{"compound": "Au6GaAl2", "space_group": "C2/c", "method": "DFT (r2SCAN)", "quadrupole coupling size (Al) [MHz]": 7.16, "highest NQR line (Al) [MHz]": 2.03}
{"compound": "PdV₂N", "space_group": "Pmmn", "method": "DFT (r2SCAN)", "bulk modulus [GPa]": 211}
{"compound": "TaSi₂", "space_group": "Cmcm", "system": "constrained to the HfSi₂ lattice", "method": "hybrid DFT (HSE06)", "calculated band gap [eV]": 0.0, "experiment": "unstrained TaSi2 (P6422): band gap = 0 eV (a metal, no gap)"}
{"compound": "IrNiYGe₂", "space_group": "P4/nmm", "method": "DFT (r2SCAN)", "plasma frequency [eV]": 4.14, "rms Fermi velocity [×10⁵ m/s]": 5.72, "resistivity times mean free path [×10⁻¹⁶ Ω m²]": 17.0, "lowest plasma frequency [eV]": 2.69, "highest plasma frequency [eV]": 4.70, "resistivity times mean free path along best axis [×10⁻¹⁶ Ω m²]": 13.3}
{"compound": "Al₃PtMgCa₂Ge₂", "space_group": "Amm2", "method": "DFT (r2SCAN)", "shear modulus [GPa]": 57.0, "Young's modulus [GPa]": 138, "Poisson ratio": 0.21, "density [g/cm³]": 5.04, "hydrostatic bulk modulus [GPa]": 79.5, "universal anisotropy index": 0.17}
{"compound": "Nb2PdSn", "space_group": "Immm", "method": "DFT (r2SCAN)", "electrons per atom (filled shells, Nb 4d)": 4.3, "band centre from the Fermi level (filled shells, Nb 4d) [eV]": -2.05, "electrons per atom (filled shells, Pd 4d)": 9.2, "band centre from the Fermi level (filled shells, Pd 4d) [eV]": -3.61, "electrons per atom (filled shells, Sn 5s)": 1.2, "band centre from the Fermi level (filled shells, Sn 5s) [eV]": -8.37}
{"compound": "monoclinic MoO₂(010)/LiRhO₂(101̄4) contact", "method": "r²SCAN+rVV10 with HSE06 band edges", "remark": "this method failed a lab check: a barrier's change between two metals on one substrate", "electron barrier [eV]": 2.24, "hole barrier [eV]": 1.14}
{"compound": "Na2SnBi", "space_group": "P4/mmm", "method": "r²SCAN+rVV10, from the optical spectrum", "plasma energy of the free electrons [eV]": 7.55}
{"compound": "AlIrV₆", "space_group": "Pm3̄", "method": "hybrid DFT (HSE06)", "lowest optical phonon at the zone centre (negative if imaginary) [cm⁻¹]": 142.9}
{"compound": "LuGe", "space_group": "Cmcm", "method": "r²SCAN+SOC", "density of states within about 0.2 eV of the Fermi level [states/eV per atom]": 0.404, "mean Fermi velocity [10⁵ m/s]": 5.607}
{"compound": "W₂Cs₂O₇", "space_group": "Cmce", "method": "r²SCAN+U+rVV10", "formation energy [eV per atom]": -2.3}
{"compound": "MnYBa₂S₅", "space_group": "Cmc2₁", "method": "r²SCAN+rVV10", "elastic constant (C11) [GPa]": 105, "elastic constant (C12) [GPa]": 30.2, "elastic constant (C13) [GPa]": 38.4, "elastic constant (C22) [GPa]": 55.1, "elastic constant (C23) [GPa]": 30.8, "elastic constant (C33) [GPa]": 64.5}
{"compound": "Cr₃InZn₂S₈", "space_group": "R3̄m", "method": "DFT (r2SCAN)", "mean Bader basin volume (Zn) [Å³]": 13.7, "mean Bader basin volume (In) [Å³]": 14.1, "mean Bader basin volume (Cr) [Å³]": 9.8, "mean Bader basin volume (S) [Å³]": 24.0}
{"compound": "Ga₂MoO₁₀Se₂", "space_group": "Pnma", "method": "DFT (r2SCAN)", "mean on site force constant (Ga) [N/m]": 266, "mean on site force constant (Mo) [N/m]": 868, "mean on site force constant (Se) [N/m]": 525, "mean on site force constant (O) [N/m]": 257}
{"compound": "SnPd₄CaP₂", "space_group": "P4/mmm", "method": "DFT (r2SCAN)", "plasma frequency [eV]": 4.82, "rms Fermi velocity [×10⁵ m/s]": 6.39, "resistivity times mean free path [×10⁻¹⁶ Ω m²]": 13.9, "lowest plasma frequency [eV]": 3.95, "highest plasma frequency [eV]": 5.20, "resistivity times mean free path along best axis [×10⁻¹⁶ Ω m²]": 12.0}
{"compound": "V₂OF₅", "space_group": "P1", "method": "r²SCAN+U", "energy above hull [meV/atom]": 2, "density [g/cm³]": 3.53}